DFT results

Task: estimate the rVV10 result for C<sub>8</sub>H<sub>7</sub>BrO<sub>2</sub>Ru (P-1) (at 6 GPa) (remark: doubtful: the cell isn't fully relaxed).
Answer: atomic volume 9.4 A^3/atom
In experiments on C8H7BrO2Ru (P-1) at ambient pressure, the volume is 12.71 Å³/atom (298 K, diffraction).

Task: estimate the r2SCAN+rVV10 result for AgCu<sub>2</sub>SnTe<sub>4</sub> (I-42m).
Answer: atomic volume 28.7 A^3/atom

Q: What does DFT (r2SCAN) give for NaBe<sub>4</sub>As<sub>2</sub>P (C2/m)?
A: The atomic volume is 15.4 A^3/atom.

Q: What does EAM (force field) give for TiWAl<sub>10</sub> (P312)?
A: The atomic volume is 17.0 A^3/atom.

Q: What does DFT-PBEsol give for Cs<sub>2</sub>Ga<sub>2</sub>As<sub>2</sub>O (C2/m)?
A: The atomic volume is 25.8 A^3/atom.

Task: estimate the hybrid DFT (HSE06) result for ordered CuScS<sub>0.5</sub>Te<sub>1.5</sub> (C2).
Answer: atomic volume 23.5 A^3/atom

Task: estimate the DFT-PBEsol result for Co2Pt2Cu (Imm2).
Answer: atomic volume 12.7 A^3/atom

Q: What does DFT (r2SCAN) give for Zr<sub>2</sub>TcIr (Fm-3m)?
A: The atomic volume is 17.6 A^3/atom.

Q: What does DFT-PBEsol give for ScTiMn4 (P4/mmm)?
A: The atomic volume is 12.8 A^3/atom.

Q: What does PET-MAD-S 1.6 (machine-learned potential) give for Ta2GaC MAX phase (P63/mmc) (+1% biaxial strain in the (0001) plane)?
A: The atomic volume is 14.3 A^3/atom.

Task: estimate the SG4 result for ScInTeSe (Pc) (2 + 2 superlattice).
Answer: atomic volume 26.3 A^3/atom

Task: estimate the r2SCAN+U result for CsNiO2 (P622).
Answer: atomic volume 19.8 A^3/atom